Computed values

Si<sub>2</sub>Y<sub>2</sub>Zn in P4/mbm, No. 127 / r2SCAN meta-GGA / volume: 20.3 Å³/atom
As<sub>3</sub>Ca in C2/m, No. 12 / HISS+SOC / volume: 23.4 Å³/atom; vs measured: As3Ca (P-1): volume = 22.86 Å³/atom (diffraction)
Cu<sub>2</sub>GdIn, (110) slab, thickness ≈ 9 Å, Lu substituted for the outermost Gd / r2SCAN meta-GGA / net magnetic moment: 0.93 μB/atom
Heusler CrGeRu<sub>2</sub> / r2SCAN meta-GGA / electron density of states mass: 6.2 m_e / effective density of conduction states at 300 K: 3.8e+20 per cm³ / distance to the next conduction band of its spin: 0.00 eV / hole mass: 0.33 m_e / hole density of states mass: 0.32 m_e / effective density of valence states at 300 K: 4.6e+18 per cm³
Al<sub>3</sub>SrZn in I-4m2, No. 119 / r2SCAN meta-GGA / quadrupole coupling size (Zn): 10.5 MHz / highest NQR line (Zn): 3.16 MHz
AgBa<sub>2</sub>In<sub>3</sub>Zn<sub>4</sub> in P-4m2, No. 115 / r2SCAN meta-GGA / mean Bader charge (Ba): 1.24 e / mean Bader charge (Ag): -0.44 e / mean Bader charge (Zn): -0.25 e / mean Bader charge (In): -0.35 e
Bi<sub>5</sub>LaO<sub>9</sub> in Cm, No. 8 / r2SCAN meta-GGA / computed gap slope with log volume: 3.84 eV / computed least direct gap slope with log volume: 3.78 eV
B<sub>2</sub>Fe<sub>5</sub>Ni<sub>3</sub>Y<sub>2</sub> in P6mm, No. 183 / r2SCAN meta-GGA / states at the Fermi level: 0.39 per eV per atom
AmCl<sub>6</sub>Cs<sub>2</sub>K in Fm-3m, No. 225 / r²SCAN+rVV10 shifted to the HSE06 gap / refractive index at long wavelengths: 1.59 / electronic permittivity: 2.52 / refractive index at 589 nm: 1.60 / Abbe number: 46 / onset of direct absorption at 1 per μm: 3.20 eV / computed onset above band gap: 0.10 eV
LiGaSe2 in Pna21 / DFT (PBEsol) / formation energy: -0.88 eV/atom
In4GaP2Sb3 in R3m, -2% biaxial strain in the (0001) plane / r2SCAN meta-GGA / energy relative to the unstrained cell: 8.590 meV/atom / mean in-plane stress, positive in tension: -2.373 GPa
Ir<sub>3</sub>Si<sub>2</sub> in P-3m1, No. 164 / r2SCAN meta-GGA / permittivity at 633 nm (ε1): 5.0 / permittivity at 633 nm (ε2): 14